Simulation summary

We ran r2SCAN+rVV10 on the Lu-Pd-Zn compound LuPdZn (No. 62) and found that its photon-energy span of the hyperbolic band is 0.00 eV, its C* is 7, its L* value is 81, its a* value is 1, its CIE b* is 6 and its lowest principal plasma energy is 3.28 eV.
We ran r2SCAN on silylpotassium (KSiH<sub>3</sub>) (No. 160) and found that its average volume per atom is 18 Å3/atom. In experiments on KSiH3 (Pnma), the volume is 16.26 Å³/atom (diffraction).
We ran rVV10 on a nanosheet of ordered W<sub>0.5</sub>Mo<sub>0.5</sub>O<sub>3</sub> (No. 26) (2 layers) and found that its cleavage energy E<sub>cl</sub> is 0.5 J/m2.
When the La-Gd-Pt compound LaGdPt (No. 62) is calculated with r2SCAN, the D<sub>calc</sub> is 9.99 g/cc, the energy relative to competing phases is 9 meV atom⁻¹, the cohesive energy E<sub>c</sub> is 5.46 eV/atom and the N(E<sub>F</sub>) is 0.85 per eV per atom.
When EuSiF<sub>6</sub> (No. 166) (gap: HSE06, wavelength: 589, thickness: 500) is calculated with r2SCAN with independent particles and HSE06's gap, at long wavelengths, the static refractive index in the independent-particle approximation is 1.49 and the static birefringence Δn (IPA) is 0.017.
We ran r2SCAN+rVV10, for the best-conducting or the mean polarisation on YI (R-3m) and found that its E<sub>pl</sub> of the lowest plasmon mode (best-conducting or average polarization) is 0.58 eV.
We ran PBEsol on the rubidium lanthanum oxide RbLaO<sub>2</sub> (No. 166) and found that its calculated direct band gap is 3.350 eV.
We ran PBEsol on CaZnSi (P63/mmc) and found that its electron-phonon-coupling-weighted log-average phonon energy is 15.6 meV and its λ⟨ω²⟩ is 76 meV².
We ran PBE on the cesium strontium indium telluride CsSrInTe<sub>3</sub> (No. 63) and found that its average volume per atom is 44 Å3/atom.
We ran r2SCAN on silver diphosphide (AgP<sub>2</sub>) (No. 14) and found that its calculated E<sub>g</sub> is 0.8 eV.
When TmZnAsS (No. 166) is calculated with r2SCAN (remark: 4f moments left out), the magnetic moment per atom is 0.0 μB per atom.
When the magnesium zirconium sulfide MgZrS<sub>2</sub> (No. 194) is calculated with r2SCAN, the formation energy is -1.7 eV/atom.